Task: estimate the PBEsol+DMFT result for ordered Mo0.5W1.5Ta (P4/mmm).
Answer: Sommerfeld coefficient γ 2.871 mJ/(mol K²)

Task: estimate the DFT-r2SCAN result for CuAl(s).
Answer: relative volume change upon formation from the pure elements 0.0821 %, formation energy relative to the pure elements -46.0 kJ/mol, E(compound) − E(competing phases) -6.4 kJ/mol, Young's modulus 196 GPa, inverse volume compressibility 127 GPa and G 79 GPa

Task: estimate the PBEsol + spin-orbit coupling result for SrBi3 (Pm-3m).
Answer: SC gap 0.65 meV, superconducting gap spread 26 %, London penetration depth λ_L 54 nm, coherence length in the superconducting state 120 nm, phonon-enhanced Sommerfeld coefficient 10 mJ/(K² mol of formula units) and total DOS at the Fermi level (both spins) 0.52 per eV per atom
As measured, it has a Sommerfeld coefficient of 10.24 mJ/(mol K²) (from the heat capacity, on a single crystal).

Task: estimate the DFT-r2SCAN result for CaRh6Ge4 (P-6m2).
Answer: energy above the ground-state hull 0.0 meV/atom, cohesion energy 5.27 eV per atom, Fermi-level density of states 0.39 per eV per atom, γ_bare 10.0 mJ/(mol K²) and calculated density 9.29 g/cm³